Computed values

CClN (space group Pmmn)
functional: rev-vdW-DF2
volume per atom: 19.5 Å3/atom
experimental value: volume 21.63 Å³/atom (diffraction)

AgO2Pd (space group P2/m)
functional: DFT (PBEsol)
volume per atom: 13.0 Å3/atom